Calculated properties

Within r2SCAN meta-GGA, Ba3YRu2O9 (space group P6_3/mmc) is found to have a pressure coefficient dω/dp of the highest optical phonon of 8.4 cm-1/GPa, a Grüneisen parameter of the highest-frequency mode of 1.38, a minimum mode Grüneisen parameter for frequencies at or above 50 cm-1 of 0.42 and an incompressibility of 130 GPa.

Within r2SCAN meta-GGA, 4H-ZnS (space group P63mc) is found to have a pressure coefficient dω/dp of the highest optical phonon of 5.3 cm-1/GPa, a Grüneisen parameter of the highest-frequency mode of 1.22, a minimum mode Grüneisen parameter for frequencies at or above 50 cm-1 of -1.1 and an incompressibility of 78 GPa. In the lab, ZnS (sphalerite, F-43m) shows a bulk modulus of 77.1 GPa (298 K, adiabatic, from single-crystal constants).

Within r2SCAN meta-GGA, Ca2HfZrO6 (space group P2_1/c) is found to have a pressure coefficient dω/dp of the highest optical phonon of 4.7 cm-1/GPa, a Grüneisen parameter of the highest-frequency mode of 0.99, a minimum mode Grüneisen parameter for frequencies at or above 50 cm-1 of 0.5 and an incompressibility of 166 GPa.

ilmenite-type NiMnO3 was studied in r2SCAN+U, where its pressure coefficient dω/dp of the highest optical phonon equals 4.4 cm-1/GPa, its Grüneisen parameter of the highest-frequency mode equals 1.35, its minimum mode Grüneisen parameter for frequencies at or above 50 cm-1 equals 0.77 and its incompressibility equals 206 GPa.

AgZnPO4 (space group P21/c) was studied in r2SCAN meta-GGA, where its pressure coefficient dω/dp of the highest optical phonon equals 4.7 cm-1/GPa, its Grüneisen parameter of the highest-frequency mode equals 0.29, its minimum mode Grüneisen parameter for frequencies at or above 50 cm-1 equals -1.2 and its incompressibility equals 67 GPa.

Within r2SCAN meta-GGA, Ti3AlN (space group Pm-3m) (remark: In frozen waves, with the same functional and other k-points, the mode nearest to the one at 118 cm⁻¹ lies at 137, so that frequency is doubtful) is found to have a pressure coefficient dω/dp of the highest optical phonon of 6.9 cm-1/GPa, a Grüneisen parameter of the highest-frequency mode of 1.86, a minimum mode Grüneisen parameter for frequencies at or above 50 cm-1 of 1.17 and an incompressibility of 173 GPa.

Within r2SCAN meta-GGA, C15 TiCo2 (space group Fd-3m) is found to have a pressure coefficient dω/dp of the highest optical phonon of 4.1 cm-1/GPa, a Grüneisen parameter of the highest-frequency mode of 1.99, a minimum mode Grüneisen parameter for frequencies at or above 50 cm-1 of 0.0 and an incompressibility of 180 GPa.

Within r2SCAN meta-GGA, Hf2ZrN2 (space group R-3m) is found to have a pressure coefficient dω/dp of the highest optical phonon of 4.2 cm-1/GPa, a Grüneisen parameter of the highest-frequency mode of 1.83, a minimum mode Grüneisen parameter for frequencies at or above 50 cm-1 of 1.36 and an incompressibility of 217 GPa.

Within r2SCAN meta-GGA, β-Mn3Al9Si is found to have a pressure coefficient dω/dp of the highest optical phonon of 5.6 cm-1/GPa, a Grüneisen parameter of the highest-frequency mode of 1.56, a minimum mode Grüneisen parameter for frequencies at or above 50 cm-1 of 0.91 and an incompressibility of 116 GPa.

FeRh2Se4 (space group C2/m) was studied in r2SCAN meta-GGA, where its pressure coefficient dω/dp of the highest optical phonon equals 2.6 cm-1/GPa, its Grüneisen parameter of the highest-frequency mode equals 0.83, its minimum mode Grüneisen parameter for frequencies at or above 50 cm-1 equals -0.3 and its incompressibility equals 76 GPa.

Within r2SCAN meta-GGA, Hf4CoP (space group P4/mcc) is found to have a pressure coefficient dω/dp of the highest optical phonon of 4.2 cm-1/GPa, a Grüneisen parameter of the highest-frequency mode of 1.95, a minimum mode Grüneisen parameter for frequencies at or above 50 cm-1 of 0.4 and an incompressibility of 144 GPa.

Within r2SCAN meta-GGA, YBO2Se (space group Cmc21) is found to have a pressure coefficient dω/dp of the highest optical phonon of 7.2 cm-1/GPa, a Grüneisen parameter of the highest-frequency mode of 0.26, a minimum mode Grüneisen parameter for frequencies at or above 50 cm-1 of -1.8 and an incompressibility of 53 GPa.

BaHf(PO4)2 (space group C2/m) was studied in r2SCAN meta-GGA, where its pressure coefficient dω/dp of the highest optical phonon equals 4.0 cm-1/GPa, its Grüneisen parameter of the highest-frequency mode equals 0.18, its minimum mode Grüneisen parameter for frequencies at or above 50 cm-1 equals -3.3 and its incompressibility equals 54 GPa.

Within r2SCAN meta-GGA, Ag2HgSiSe2S2 (space group C2) is found to have a pressure coefficient dω/dp of the highest optical phonon of 12.2 cm-1/GPa, a Grüneisen parameter of the highest-frequency mode of 1.17, a minimum mode Grüneisen parameter for frequencies at or above 50 cm-1 of 0.0 and an incompressibility of 48 GPa.

Na3RuH7 (space group P4_2/mnm) was studied in r2SCAN meta-GGA, where its pressure coefficient dω/dp of the highest optical phonon equals 25.4 cm-1/GPa, its Grüneisen parameter of the highest-frequency mode equals 0.38, its minimum mode Grüneisen parameter for frequencies at or above 50 cm-1 equals 0.15 and its incompressibility equals 31 GPa.

Within r2SCAN meta-GGA, PrZn2Al2 (space group I4/mmm) is found to have a pressure coefficient dω/dp of the highest optical phonon of 6.3 cm-1/GPa, a Grüneisen parameter of the highest-frequency mode of 1.90, a minimum mode Grüneisen parameter for frequencies at or above 50 cm-1 of 1.43 and an incompressibility of 84 GPa.

Ta2N (space group P-31m) was studied in r2SCAN meta-GGA, where its pressure coefficient dω/dp of the highest optical phonon equals 3.8 cm-1/GPa, its Grüneisen parameter of the highest-frequency mode equals 1.84, its minimum mode Grüneisen parameter for frequencies at or above 50 cm-1 equals 1.2 and its incompressibility equals 301 GPa. Experiment gives Ta2N (phase not stated) a bulk modulus of 360 GPa.

Within r2SCAN+U, Mg2Mo3O8 (space group P6_3mc) is found to have a pressure coefficient dω/dp of the highest optical phonon of 4.3 cm-1/GPa, a Grüneisen parameter of the highest-frequency mode of 0.88, a minimum mode Grüneisen parameter for frequencies at or above 50 cm-1 of 0.3 and an incompressibility of 175 GPa.

Within r2SCAN meta-GGA, AlB2-type HfB2 (space group P6/mmm) is found to have a pressure coefficient dω/dp of the highest optical phonon of 4.3 cm-1/GPa, a Grüneisen parameter of the highest-frequency mode of 1.36, a minimum mode Grüneisen parameter for frequencies at or above 50 cm-1 of 1.35 and an incompressibility of 255 GPa. Measurements on it find a bulk modulus of 282 GPa (powder, radial X-ray diffraction under pressure).

Sr6YSc(BO3)6 (space group R-3) was studied in r2SCAN meta-GGA, where its pressure coefficient dω/dp of the highest optical phonon equals 7.1 cm-1/GPa, its Grüneisen parameter of the highest-frequency mode equals 0.42, its minimum mode Grüneisen parameter for frequencies at or above 50 cm-1 equals -0.4 and its incompressibility equals 77 GPa.

Within r2SCAN meta-GGA, YCr2Al20 (space group Fd-3m) is found to have a pressure coefficient dω/dp of the highest optical phonon of 7.0 cm-1/GPa, a Grüneisen parameter of the highest-frequency mode of 1.55, a minimum mode Grüneisen parameter for frequencies at or above 50 cm-1 of 0.6 and an incompressibility of 93 GPa.

Within r2SCAN+rVV10, Cd4Te3Se (space group R3m) is found to have a pressure coefficient dω/dp of the highest optical phonon of 5.4 cm-1/GPa, a Grüneisen parameter of the highest-frequency mode of 1.30, a minimum mode Grüneisen parameter for frequencies at or above 50 cm-1 of 0.6 and an incompressibility of 45 GPa.

Within r2SCAN meta-GGA, FeSi-type RuSi (space group P2_13) is found to have a pressure coefficient dω/dp of the highest optical phonon of 2.2 cm-1/GPa, a Grüneisen parameter of the highest-frequency mode of 1.12, a minimum mode Grüneisen parameter for frequencies at or above 50 cm-1 of 0.8 and an incompressibility of 222 GPa.

Cu2WO5 (space group C2/m) was studied in r2SCAN meta-GGA, where its pressure coefficient dω/dp of the highest optical phonon equals 4.2 cm-1/GPa, its Grüneisen parameter of the highest-frequency mode equals 0.22, its minimum mode Grüneisen parameter for frequencies at or above 50 cm-1 equals -1.1 and its incompressibility equals 51 GPa.

CaPdIn2 (space group Cmcm) was studied in r2SCAN meta-GGA, where its pressure coefficient dω/dp of the highest optical phonon equals 6.2 cm-1/GPa, its Grüneisen parameter of the highest-frequency mode equals 2.13, its minimum mode Grüneisen parameter for frequencies at or above 50 cm-1 equals 1.1 and its incompressibility equals 66 GPa.

Sb2Te3 (space group C2/m) was studied in r2SCAN+rVV10, where its pressure coefficient dω/dp of the highest optical phonon equals -2.5 cm-1/GPa, its Grüneisen parameter of the highest-frequency mode equals -0.27, its minimum mode Grüneisen parameter for frequencies at or above 50 cm-1 equals -0.5 and its incompressibility equals 19 GPa. Experimentally, Sb2Te3 (alpha, rhombohedral, R-3m) has a bulk modulus of 36.1 GPa (powder, equation of state from earlier experiments).

Within r2SCAN meta-GGA, c-Zr3N4 is found to have a pressure coefficient dω/dp of the highest optical phonon of 1.8 cm-1/GPa, a Grüneisen parameter of the highest-frequency mode of 0.53 and an incompressibility of 194 GPa. In experiments on it, the bulk modulus is 219 GPa (cubic (c-Zr3N4)).

A-phase VO2 (space group P4/ncc) was studied in r2SCAN+U, where its pressure coefficient dω/dp of the highest optical phonon equals -0.8 cm-1/GPa, its Grüneisen parameter of the highest-frequency mode equals -0.14, its minimum mode Grüneisen parameter for frequencies at or above 50 cm-1 equals -2.3 and its incompressibility equals 157 GPa. As measured, VO2 (monoclinic M1, P21/c) has a bulk modulus of 213 GPa (300 K, high-pressure powder XRD).

D8m Mo5Si3 was studied in r2SCAN meta-GGA, where its pressure coefficient dω/dp of the highest optical phonon equals 3.7 cm-1/GPa, its Grüneisen parameter of the highest-frequency mode equals 1.95, its minimum mode Grüneisen parameter for frequencies at or above 50 cm-1 equals 1.4 and its incompressibility equals 255 GPa. Experimentally, it has a bulk modulus of 242 GPa (single crystal, average of single-crystal elastic constants).

Within r2SCAN meta-GGA, YIrGe2 (space group Immm) is found to have a pressure coefficient dω/dp of the highest optical phonon of 3.5 cm-1/GPa, a Grüneisen parameter of the highest-frequency mode of 1.74, a minimum mode Grüneisen parameter for frequencies at or above 50 cm-1 of 0.2 and an incompressibility of 133 GPa.

zinc-blende MgS was studied in r2SCAN meta-GGA, where its pressure coefficient dω/dp of the highest optical phonon equals 8.8 cm-1/GPa, its Grüneisen parameter of the highest-frequency mode equals 1.57, its minimum mode Grüneisen parameter for frequencies at or above 50 cm-1 equals 1.57 and its incompressibility equals 60 GPa. In the lab, MgS (Fm-3m) shows a bulk modulus of 78.9 GPa.